[HSE06] PtMnCl6 [R-3]: volume per atom = 23 Å³ per atom
[HSE06] L12 Pt3Ni (remark: doubtful): volume per atom = 14 Å³ per atom
[r²SCAN] ordered Ta0.2Nb0.8N [P-6m2]: volume per atom = 11 Å³ per atom
[r²SCAN] SnPb2SSe2 [Imm2]: volume per atom = 28 Å³ per atom
[HSE06+D3] MoSe2 (molybdenum(IV) selenide) [P-6m2]: volume per atom = 22 Å³ per atom
[r²SCAN] TiYSi [F-43m]: volume per atom = 23 Å³ per atom
[r²SCAN] ZnRu2Y2 [Immm]: volume per atom = 20 Å³ per atom
[r²SCAN+rVV10] ordered Na0.5Li0.5AgI2 [I-4]: volume per atom = 36 Å³ per atom
[r²SCAN+rVV10] PdNaKCl6 [P312]: volume per atom = 28 Å³ per atom
[r²SCANh] LiMnO2 [P21/c]: volume per atom = 9 Å³ per atom; vs expt.: LiMnO2 (Pmmn): volume 9.24 Å³/atom (diffraction)
[MEAM (force field)] δ-Pd2Al3 [P-3m1]: volume per atom = 15 Å³ per atom
[r²SCAN+U] InMnBi2O6 [P1]: volume per atom = 14 Å³ per atom